Task: estimate the r²SCAN result for In2TeO6 (Pnnm).
Answer: phonon entropy Sph(50 K) 11.7 J/(mol K), phonon entropy Sph(100 K) 42.3 J/(mol K), phonon entropy Sph(200 K) 109.8 J/(mol K), phonon entropy Sph(298 K) 169.2 J/(mol K), phonon entropy Sph(600 K) 302.4 J/(mol K) and phonon entropy Sph(1000 K) 410.4 J/(mol K)

Task: estimate the r²SCAN result for BiB2O4F (P32).
Answer: Cv(50 K) 22.4 J/(mol K), Cv(100 K) 48.0 J/(mol K), Cv(200 K) 87.2 J/(mol K), Cv(298 K) 118.4 J/(mol K), Cv(600 K) 168.0 J/(mol K) and Cv(1000 K) 186.4 J/(mol K)

As measured, LaB6 (Pm-3m) has an electron–phonon coupling constant of 0.33 (by McMillan's formula, from superconducting transition temperature), a superconducting temperature of 0.1 K (powder, high-purity) and a Sommerfeld coefficient of 2.303 mJ/(mol K²) (single crystal, low-temperature specific heat).
Q: What does r²SCAN give for LaB6 (lanthanum boride) (Pm-3m)?
A: The electron–phonon mass-enhancement parameter λ is 0.23, the partial λ of the lowest three phonon branches relative to λ_tot is 54 %, the critical temperature for superconductivity is 0.00 K, the superconducting critical temperature Tc (anisotropic calculation) is 0.00 K, the phonon-enhanced Sommerfeld coefficient is 2.3 mJ/(K² mol of formula units) and the total density of states at EF (spin up + spin down) is 0.11 per eV per atom.

Task: estimate the r²SCAN result for V2ZnN (vanadium zinc nitride) (P63/mmc).
Answer: energy above hull (E_hull) 64 meV per atom, E_coh per atom 4.66 eV atom⁻¹, total DOS at the Fermi energy 0.45 per eV per atom, unrenormalized Sommerfeld coefficient γ0 4.24 mJ/(mol K²) and D_calc 6.49 g/cm³

Task: estimate the r²SCAN result for LiPrGe2 (lithium praseodymium germanide) (Pnma).
Answer: energy above hull (E_hull) 0.0 meV per atom, total DOS at the Fermi energy 0.27 per eV per atom, unrenormalized Sommerfeld coefficient γ0 2.52 mJ/(mol K²) and D_calc 5.79 g/cm³

Q: What does GGA-PBEsol give for intermetallic TiTaMo2 (F-43m)?
A: The wavenumber of the lowest-lying optical phonon at the Brillouin zone centre (negative if imaginary) is 164.6 1/cm, the mean coefficient of linear thermal expansion at T = 300 K is 6.671 ppm/°C, the Grüneisen parameter at 300 K is 1.722, the CP(T = 300 K) is 97.44 J/(mol K) and the S_298.15 is 127.48 J/(mol K).

Task: estimate the r²SCAN result for CuAl2-type FeSn2.
Answer: Cv(50 K) 28.2 J/(mol K), Cv(100 K) 55.2 J/(mol K), Cv(200 K) 69.0 J/(mol K), Cv(298 K) 72.0 J/(mol K), Cv(600 K) 74.1 J/(mol K) and Cv(1000 K) 74.7 J/(mol K)

Q: What does r²SCAN give for TiTaCu2Si4 (titanium tantalum copper silicide) (P4mm)?
A: The energy above hull (E_hull) is 0.0 meV per atom, the E_coh per atom is 5.30 eV atom⁻¹, the total DOS at the Fermi energy is 0.17 per eV per atom, the unrenormalized Sommerfeld coefficient γ0 is 3.12 mJ/(mol K²), the D_calc is 7.08 g/cm³ and the SOC-corrected formation energy is -0.410 eV atom⁻¹.

Q: What does r²SCAN give for Sr2Ir4GaGe3 (strontium iridium gallium germanide) (P-4m2)?
A: The energy above hull (E_hull) is 32 meV per atom, the E_coh per atom is 5.33 eV atom⁻¹, the total DOS at the Fermi energy is 0.39 per eV per atom, the unrenormalized Sommerfeld coefficient γ0 is 9.2 mJ/(mol K²), the D_calc is 10.9 g/cm³ and the SOC-corrected formation energy is -0.657 eV atom⁻¹.

Q: What does r²SCAN give for WNi9Si2 (tungsten nickel silicide) (P4/mmm)?
A: The energy above hull (E_hull) is 49 meV per atom, the E_coh per atom is 5.20 eV atom⁻¹, the total DOS at the Fermi energy is 0.72 per eV per atom, the unrenormalized Sommerfeld coefficient γ0 is 20.4 mJ/(mol K²), the D_calc is 9.80 g/cm³ and the SOC-corrected formation energy is -0.264 eV atom⁻¹.

Experiment gives SiO2 (Cc) a standard entropy of 43.89 J/(mol K) (298.15 K, assessed calorimetric data).
Q: What does r²SCAN give for SiO2 (Cc)?
A: The phonon entropy Sph(50 K) is 4.5 J/(mol K), the phonon entropy Sph(100 K) is 12.0 J/(mol K), the phonon entropy Sph(200 K) is 28.8 J/(mol K), the phonon entropy Sph(298 K) is 44.1 J/(mol K), the phonon entropy Sph(600 K) is 81.9 J/(mol K) and the phonon entropy Sph(1000 K) is 115.5 J/(mol K).

Task: estimate the PBEsol+DMFT result for intermetallic Ta2CrCo (P4/mmm).
Answer: electronic specific heat coefficient Cel/T 10.624 mJ/(mol K²)